Computed values

At the HSE06 level, wurtzite SiGe (#186) shows a volume of 21.4 Å³ per atom.
According to PET-OMAD-S (machine-learned potential), rhombohedral intermetallic Ta<sub>2</sub>Ru<sub>5</sub> (#166) has a volume of 14.6 Å³ per atom.
According to r²SCAN, tetragonal strontium magnesium indium germanide (SrMg<sub>2</sub>InGe) (#107) has a volume of 25.5 Å³ per atom.
According to PET-MAD-S 1.6 (machine-learned potential), cubic intermetallic W<sub>6</sub>NiGa (#200) ((110)-plane biaxial strain: +2.4%) has a volume of 15.5 Å³ per atom.
According to HSE06, tetragonal cadmium indium lead arsenide (CdIn<sub>2</sub>PbAs<sub>4</sub>) (#121) has a volume of 29.2 Å³ per atom.
According to PBEsol, Be2Cd2S3Te (R3m) has a volume of 21.3 Å³ per atom.
In the lab, unstrained HgSe (F-43m) shows a volume of 28.15 Å³/atom (diffraction). At the HSE06 level, tiemannite (mercury selenide) ((110)-plane biaxial strain: -2%) shows a volume of 29.0 Å³ per atom.
At the r²SCAN level, hexagonal intermetallic Zr<sub>5</sub>FePb<sub>3</sub> (#193) shows a volume of 22.0 Å³ per atom.
At the r²SCAN+U level, monoclinic CaVAs<sub>2</sub>O<sub>7</sub> (#14) shows a volume of 13.9 Å³ per atom.
When HfO2 (P21/c) at ambient pressure is measured, the volume is 11.53 Å³/atom (diffraction). According to PBEsol, monoclinic hafnium oxide (at p = 2 GPa) has a volume of 11.2 Å³ per atom.
According to HSE06, orthorhombic intermetallic V<sub>5</sub>Ni (#65) (at p = 6 GPa) has a volume of 12.2 Å³ per atom.
At the r²SCAN level, tetragonal intermetallic WFe<sub>2</sub>Pt (#123) shows a volume of 13.4 Å³ per atom.
According to PBEsol, orthorhombic cesium magnesium mercury arsenide (CsMg<sub>2</sub>Hg<sub>2</sub>As<sub>3</sub>) (#47) has a volume of 26.5 Å³ per atom.
At the AM05 level, cubic Sr<sub>3</sub>GeO<sub>5</sub> (#215) shows a volume of 16.6 Å³ per atom.
At the PBEsol level, Y3TaSe7 (Cmcm) shows a volume of 25.7 Å³ per atom.
According to HSE06, tetragonal barium tantalum tin oxide (Ba<sub>2</sub>TaSnO<sub>6</sub>) (#123) has a volume of 14.5 Å³ per atom.
According to r²SCAN, monoclinic CaZn(SO<sub>4</sub>)<sub>2</sub> (#12) has a volume of 12.3 Å³ per atom.
According to PBEsol, tetragonal intermetallic Ir<sub>2</sub>HfGa (#139) has a volume of 15.4 Å³ per atom.
According to HISS, La4Ru4Si3Ge (I4mm) has a volume of 21.7 Å³ per atom.
In the lab, LaRh3B2 (P6/mmm) shows a volume of 13.63 Å³/atom (diffraction). At the r²SCAN level, hexagonal lanthanum rhodium boride (LaRh<sub>3</sub>B<sub>2</sub>) (#191) shows a volume of 13.6 Å³ per atom.
At the r²SCAN level, orthorhombic intermetallic Sc<sub>2</sub>ZrRu<sub>2</sub> (#65) shows a volume of 19.7 Å³ per atom.
At the rVV10 level, monoclinic TaHf<sub>2</sub>S<sub>2</sub>Se<sub>4</sub> (#8) shows a volume of 23.7 Å³ per atom.
At the r²SCAN level, triclinic lead platinum oxide (PbPt<sub>2</sub>O<sub>4</sub>) (#2) shows a volume of 13.3 Å³ per atom.
At the PBEsol+D3(BJ) level, trigonal gallium aluminum nitride (GaAl<sub>5</sub>N<sub>6</sub>) (#156) shows a volume of 10.5 Å³ per atom.
According to r²SCAN, Li2MgRuO4 (P2/m) has a volume of 9.2 Å³ per atom.
Experiment gives ThOs2 (Fd-3m) a volume of 19.04 Å³/atom (diffraction). According to r²SCAN, cubic intermetallic ThOs<sub>2</sub> (#227) has a volume of 19.0 Å³ per atom.
At the WC level, MgGeAs2 (I-42d) shows a volume of 25.3 Å³ per atom.
According to r²SCAN+rVV10, triclinic C<sub>17</sub>H<sub>18</sub>N<sub>2</sub>O (#2) has a volume of 8.9 Å³ per atom.
According to r²SCAN, orthorhombic intermetallic FeGaAl (#47) has a volume of 15.4 Å³ per atom.
According to PET-OMat-S (machine-learned potential), rhombohedral AlB<sub>6</sub>As<sub>7</sub> (#146) has a volume of 15.2 Å³ per atom.
At the r²SCAN level, hexagonal intermetallic Na<sub>4</sub>Pt<sub>3</sub> (#191) shows a volume of 19.1 Å³ per atom.
At the r²SCAN level, monoclinic Ba<sub>2</sub>Ca<sub>2</sub>Zn<sub>2</sub>AsPBi<sub>2</sub> (#8) (at p = 6 GPa) shows a volume of 26.4 Å³ per atom.